La2HfSe5 [Pnma, No. 62] | r2SCANh | formation energy -2.12 eV/atom
Ti5AlSn2 [I4/mcm, No. 140] | r2SCAN | formation energy -0.41 eV/atom
SnGeC [P3m1, No. 156] | PBEsol | formation energy 1.06 eV/atom
La2SiO5 [Cmc21, No. 36] | r2SCAN | formation energy -3.50 eV/atom
C12H12HoNaO12 [C2221, No. 20] | r2SCAN+rVV10 | formation energy -0.99 eV/atom
BaSnS2 [P21/c, No. 14] | rVV10 | formation energy -1.42 eV/atom
Sr5Co [Pnma, No. 62] | r2SCAN | formation energy 0.18 eV/atom
Co3Ge [Fm-3m, No. 225] | r2SCAN | formation energy -0.02 eV/atom
NiAu2InBi [P3m1] | r2SCAN+rVV10 | formation energy 0.08 eV/atom
Heusler Co2MnSi [Fm-3m] | vdW-DF-cx | formation energy -0.45 eV/atom [measured: formation enthalpy = -169.6 kJ/mol (powder, 298 K, high-temperature direct synthesis calorimetry)]
HfIrGe [Pnma, No. 62] | r2SCAN | formation energy -0.90 eV/atom
SrCaMoO5 [P21/c, No. 14] | r2SCAN | formation energy -2.78 eV/atom
Au3InSb2 [I4/mmm, No. 139] | PBEsol | formation energy -0.09 eV/atom
Sr2MgAl2In [Cm, No. 8] | r2SCAN+SOC (remark: doubtful: it includes the strain energy of another functional's geometry) | formation energy -0.32 eV/atom
Ba2Cu3ZnGe4 [P-4m2, No. 115] | r2SCAN | formation energy -0.34 eV/atom
La5InSe4 [I4/m, No. 87] | AM05 (remark: doubtful: it includes the strain energy of another functional's geometry) | formation energy -1.67 eV/atom
Ta2MoCo [P4/mmm, No. 123] | PBEsol | formation energy -0.15 eV/atom
VCrMn4Co6B6 [Pmm2, No. 25] | r2SCAN | formation energy -0.37 eV/atom
BaAl2HfO6 [P4/mmm, No. 123] | r2SCAN | formation energy -3.19 eV/atom
ZrIn2Ga [P4/mmm, No. 123] | PET-OMAD-S (machine-learned potential) | formation energy -0.33 eV/atom
IrAsS [Pca21, No. 29] | rev-vdW-DF2 (remark: doubtful: it includes the strain energy of another functional's geometry) | formation energy -0.61 eV/atom
monoclinic WO2 [P21/c, No. 14], geometry optimized with r2SCAN | RPA | formation energy -1.99 eV/atom [measured: formation enthalpy = -589.5 kJ/mol, or -2.037 eV/atom (298.15 K)]
Co3NiCu8 [P-3m1, No. 164] | PBEsol | formation energy 0.08 eV/atom
BeZn2 [P4/mmm, No. 123] | OFR2 | formation energy 0.09 eV/atom
Ti3MoN4 [Pm-3m, No. 221] | r2SCAN | formation energy -1.50 eV/atom
LaMg6Ni6 [Immm, No. 71] | r2SCAN | formation energy -0.10 eV/atom
CaGaAlTe4 [P4/nbm, No. 125] | r2SCAN | formation energy -0.87 eV/atom
GaAl2Sb3 [P3m1, No. 156], P3m1 ordering, 33% unlike pairs | HSE06 | formation energy -0.26 eV/atom
spinel MnCr2S4 [Fd-3m, No. 227] | PBE0 | formation energy -1.15 eV/atom
Pd0.25Rh0.75Si [Pnma, No. 62], randomly mixed alloy | r2SCAN | formation energy -0.78 eV/atom
BaCoZn3 [Pm-3m] | r2SCAN | formation energy -0.06 eV/atom
Sr4GeTeI2 [P2/m, No. 10] | HSE06 | formation energy -1.45 eV/atom